DFT results

rhombohedral Co2 Ge1 O4 (No. 166) by r2SCAN+U (remark: without LO-TO splitting) => highest optical phonon frequency at Γ 744 cm⁻¹; vs lab value: Co2 Ge1 O4 (cubic normal spinel, Fd-3m): highest zone-centre phonon 760 cm⁻¹ (ceramic, 300 K, micro-Raman)
triclinic Be2 H6 Yb1 (No. 2) by r²SCAN => ε″ (interband, 0.5 eV) 4.5, ε″ (interband, 0.75 eV) 5.1, ε″ (interband, 1 eV) 3.7, ε″ (interband, 1.25 eV) 2.3, ε″ (interband, 1.5 eV) 1.8, ε″ (interband, 2 eV) 1.7
tetragonal Cr1 F3 K1 (No. 140) by r2SCAN+U => electron effective mass m<sub>n</sub>* (density of states) 6.8 mₑ, N<sub>C</sub> (300 K) 4.5e+20 per cm³, gap to the next-higher conduction band in the same spin channel 0.00 eV, m<sub>h</sub>* 5.5 mₑ, hole density-of-states effective mass 13 mₑ, valence band effective density of states N<sub>v</sub> at 300 K 1.2e+21 per cm³
orthorhombic Ga3 Ge1 La2 (No. 25) by r²SCAN => number of electrons in occupied 4p states per Ga atom 2.2, centre of gravity of the occupied Ga 4p states with respect to the Fermi energy -2.73 eV, number of electrons in occupied 4s states per Ge atom 1.2, centre of gravity of the occupied Ge 4s states with respect to the Fermi energy -9.12 eV, number of electrons in occupied 4p states per Ge atom 2.8, centre of gravity of the occupied Ge 4p states with respect to the Fermi energy -3.00 eV
TiNb2O7 (Cm), electrons by HSE06+SOC => (S²σ/τ)_max at T = 300 K 5.1 ×10¹⁰ W/(m K² s), (S²σ/τ)_max at T = 600 K 10 ×10¹⁰ W/(m K² s), (S²σ/τ)_max at T = 900 K 14 ×10¹⁰ W/(m K² s)
In2Ga2AsSb3 (R-3m) by HSE06 => heat of formation 0.0 eV/atom
orthorhombic Ag2 S1 (No. 63), conduction electrons by r2SCAN+SOC => Seebeck coefficient S at T = 300 K and doping concentration 1e+18 cm⁻³ -397 μV K⁻¹, Seebeck coefficient S at T = 300 K and doping concentration 1e+19 cm⁻³ -205 μV K⁻¹, Seebeck coefficient S at T = 300 K and doping concentration 1e+20 cm⁻³ -60 μV K⁻¹, Seebeck coefficient S at T = 300 K and doping concentration 1e+21 cm⁻³ -39 μV K⁻¹
orthorhombic Cl6 Na1 Rb2 Ti1 (No. 71) by HSE06 => calculated smallest direct band-gap energy E<sub>g</sub>,dir 2.56 eV
SrSb2SnO6 (R3), +4.5% uniaxial strain along [0001], other dimensions held by r²SCAN (remark: doubtful) => static dielectric constant 7
orthorhombic In1 Ir1 Sr3 (No. 59) by r²SCAN => intraband plasma frequency 2.44 eV, rms Fermi velocity ⟨v_F²⟩^(1/2) 3.33 ×10⁵ m/s, ρ<sub>0</sub> × λ 31.1 ×10⁻¹⁶ Ω m², minimum unscreened plasma frequency 1.72 eV, largest principal value of ω<sub>p</sub> 2.77 eV, product of resistivity and electron mean free path along the most favourable axis 24.2 ×10⁻¹⁶ Ω m²
LaPd2SnBi (P4/nmm) by r²SCAN => number of electrons in occupied 5s states per Sn atom 1.4, centre of gravity of the occupied Sn 5s states with respect to the Fermi energy -7.80 eV, number of electrons in occupied 5p states per Sn atom 2.7, centre of gravity of the occupied Sn 5p states with respect to the Fermi energy -3.11 eV, number of electrons in occupied 6s states per Bi atom 1.6, centre of gravity of the occupied Bi 6s states with respect to the Fermi energy -11.53 eV
Fm-3m HfO2(110) on R-3m SrZrN2(10-14) by r2SCAN+rVV10 with HSE06 band edges => valence band offset (film relative to the substrate) -1.84 eV, conduction band offset (film relative to the substrate) 2.45 eV
Gd<sub>1.75</sub>Y<sub>0.25</sub>O<sub>3</sub> (No. 206), random solid solution by r²SCAN => average sphere-integrated spin moment magnitude per Gd atom 6.85 Bohr magnetons
monoclinic Br6 Cs2 H2 Hg1 (No. 12) by r2SCAN+rVV10 => hole eff. mass (b direction) 0.64 mₑ, hole effective mass at 5 degrees from the crystallographic c direction 3.2 mₑ, hole mass 5° off the bc-plane normal 32 mₑ
monoclinic Br2 Cl1 Cs2 I1 Pt1 (No. 6) by WC => calculated bandgap 1.6 eV
Ca2Pd2Au5In (P4/mbm) by r²SCAN => NN Pd–Au separation 2.72 angstrom, NN Ca–Pd separation 2.78 angstrom, NN Au–In separation 2.93 angstrom